Simulation summary

PdNiTe4 [P2/m]
functional: DFT (PBE)
mean atomic volume: 25.0 Å³ per atom

HfBCl [P-3m1]
functional: r2SCAN+rVV10
mean atomic volume: 15.1 Å³ per atom

ordered Sc0.5Al0.5N [P4/mmm]
functional: DFT (r2SCAN)
mean atomic volume: 10.1 Å³ per atom

CaPb [Pm-3m]
functional: DFT (PBE)
mean atomic volume: 30.9 Å³ per atom

defect chalcopyrite HgIn2Te4 [I-4]
functional: PET-OMAD-S (machine-learned potential)
mean atomic volume: 34.3 Å³ per atom
observed: volume = 33.81 Å³/atom (diffraction)

Ca(SeH)Br [P6_3mc]
functional: r2SCAN+rVV10
mean atomic volume: 26.3 Å³ per atom

Cu2BeSiS4 [I-42m]
functional: hybrid DFT (HSE06)
mean atomic volume: 16.8 Å³ per atom

TaMo [P4/mmm], 3 + 3 superlattice
functional: MACE-MPA-0 (machine-learned potential)
mean atomic volume: 17.0 Å³ per atom